Laboratory data

composition	unit cell volume (experimental) [Å³]
Cs3Sc2Cl9 (R-3c, hexagonal axes, 84 atoms per cell, diffraction)	2531
LiCdP (F-43m, 12 atoms per cell, powder X-ray diffraction)	225.8
YAl20V2 (Fd-3m, Z = 8, diffraction)	3073
ReH16C6Br6N4O4 (P-1, 37 atoms per cell, 120 K, diffraction)	481.3
CuMnSb (C1_b (half-Heusler), F-43m, Z = 4)	227
Pt12Si5 (β, Ni12P5 type, I4/m, 34 atoms per cell)	511.5
Fe (bcc, Im-3m, 2 atoms per cell, polycrystal, 298 K, high-purity vacuum-melted iron)	23.55
CsBr (CsCl type, Pm-3m, Z = 1)	79.29
MnAlCu2 (Fm-3m, Z = 4)	212.6
K2SnCl6 (Fm-3m, Z = 4)	996.4
CsHgF3 (Pm-3m, Z = 1, diffraction)	95.44
PbC6O9N6H12 (P-1, 68 atoms per cell, 110 K, diffraction)	675.9
LaRu4P12 (filled skutterudite, Im-3, 34 atoms per cell)	522.8
Y2MgCu2 (P4/mbm, 10 atoms per cell, diffraction)	217.6
Tl3InF6 (β, cubic, Fm-3m, 40 atoms per cell)	776.9
AlSb (F-43m, Z = 4, X-ray diffraction)	229.9
NbO (vacancy-ordered rocksalt (Nb3O3), Pm-3m, 6 atoms per cell)	74.62
H11C2NO2 (Pna21, 64 atoms per cell, diffraction)	532.6
La2Ni7 (Ce2Ni7 type, P63/mmc, 36 atoms per cell)	549
YbPS4 (I41/acd, Z = 16, single crystal, 298 K, single-crystal X-ray diffraction)	2106
Ca2AlH8S2ClO12F2 (I4/m, 56 atoms per cell, diffraction)	629.7
BaPd2P4 (I4/mmm, Z = 2, single crystal, single-crystal X-ray diffraction)	277
NaMgF3 (Pnma, 20 atoms per cell, 300 K, diffraction)	225.7
HgGa2Te4 (β, I-42m, 14 atoms per cell)	437
Lu2O2Bi (ThCr2Si2 type, I4/mmm, Z = 2, polycrystal, excess oxygen incorporated using CaO, powder XRD Rietveld)	189.2
Bi12TiO20 (I23, Z = 2, X-ray diffraction)	1057
SrAl4 (I4/mmm, 10 atoms per cell, single crystal, single-crystal X-ray diffraction)	221.5
TaCr2 (MgZn2 type (C14), P63/mmc, Z = 4, quenched samples, X-ray diffraction)	170.3
Cs (bcc, Im-3m, 2 atoms per cell)	231.6
LiTlPHO3 (C2, 28 atoms per cell, diffraction)	387.5
SrTa4O11 (P6322, 32 atoms per cell, 295 K, diffraction)	417.8
CeB2Ru2 (F222, 40 atoms per cell, diffraction)	589